DFT results

Task: estimate the DFT-r2SCAN result for SmZn₁₂ (space group I4/mmm).
Answer: pressure coefficient of the highest-frequency mode 5.3 cm-1/GPa, Grüneisen parameter of the highest-frequency mode 1.92, min. Grüneisen γ (modes ≥ 50 cm-1) 1.5 and bulk modulus of elasticity 93 GPa

Q: What does DFT-r2SCAN give for full-Heusler Ru₂CrGe?
A: The pressure coefficient of the highest-frequency mode is 2.0 cm-1/GPa, the Grüneisen parameter of the highest-frequency mode is 1.90, the min. Grüneisen γ (modes ≥ 50 cm-1) is 1.9 and the bulk modulus of elasticity is 252 GPa.

Q: What does DFT-r2SCAN give for Cu2ZnSnS4 (space group I-42m)?
A: The pressure coefficient of the highest-frequency mode is 6.3 cm-1/GPa, the Grüneisen parameter of the highest-frequency mode is 1.41, the min. Grüneisen γ (modes ≥ 50 cm-1) is -0.8 and the bulk modulus of elasticity is 77 GPa.
Experimentally, Cu2ZnSnS4 (ordered kesterite, I-4) has a bulk modulus of 74 GPa (300 K, high-pressure powder XRD).

Q: What does DFT-r2SCAN give for YRu₃Si₂ (space group P6/mmm)?
A: The pressure coefficient of the highest-frequency mode is 4.8 cm-1/GPa, the Grüneisen parameter of the highest-frequency mode is 2.12, the min. Grüneisen γ (modes ≥ 50 cm-1) is -0.3 and the bulk modulus of elasticity is 192 GPa.